Computed values

Task: estimate the rVV10 result for triclinic CH2N4 in P1.
Answer: heat of formation 0.15 eV/atom
In experiments on CH2N4 (P1), the formation enthalpy is 236 kJ/mol, or 0.3494 eV/atom (quoted from the NIST WebBook).

Q: What does SCAN+rVV10 give for tetragonal Hf4Zr3C2N5 in I4mm (remark: doubtful: it includes the strain energy of another functional's geometry)?
A: The heat of formation is -1.81 eV/atom.

Task: estimate the r²SCAN result for KPdF3 in Pm-3m.
Answer: heat of formation -2.12 eV/atom

Q: What does r²SCAN give for orthorhombic Ca2PtH4 in Pmmn?
A: The heat of formation is -0.70 eV/atom.

Q: What does r²SCAN give for monoclinic Ni2Rh in C2/c?
A: The heat of formation is 0.00 eV/atom.

Q: What does rVV10 give for NbMo3S8 in Imm2?
A: The heat of formation is -1.01 eV/atom.

Q: What does r²SCAN give for stannite-type Cu2HgSiTe4?
A: The heat of formation is -0.15 eV/atom.

Q: What does r²SCAN give for NbRhSi in Pnma?
A: The heat of formation is -0.93 eV/atom.

Task: estimate the r²SCAN+U result for monoclinic Ag3UI2Br6 in C2/m.
Answer: heat of formation -0.85 eV/atom

Task: estimate the r²SCAN result for orthorhombic BaIn2GaGe in Imm2.
Answer: heat of formation -0.42 eV/atom

Q: What does r²SCAN give for tetragonal Rb2K4Au2O in I4/mmm?
A: The heat of formation is -0.49 eV/atom.

Q: What does r²SCAN+U+rVV10 give for delafossite copper(I) gallium oxide?
A: The heat of formation is -1.61 eV/atom.

Task: estimate the WC result for trigonal MgZn5SeTe5 in P3m1 (remark: doubtful: it includes the strain energy of another functional's geometry).
Answer: heat of formation -0.53 eV/atom

Task: estimate the HSE06 result for tetragonal LaPaO4 in I41/amd.
Answer: heat of formation -3.82 eV/atom

Task: estimate the r²SCAN+U result for orthorhombic FrCo2F6 in Imma.
Answer: heat of formation -2.48 eV/atom

Task: estimate the r²SCAN+rVV10 result for triclinic Y6Mg3O2N2Se6F2 in P-1.
Answer: heat of formation -2.57 eV/atom